Computed values

DFT-r2SCAN run on HfSi (Cmcm) finished: V/N = 16.9 A^3/atom; vs measured: HfSi (Pnma): volume = 16.97 Å³/atom (diffraction)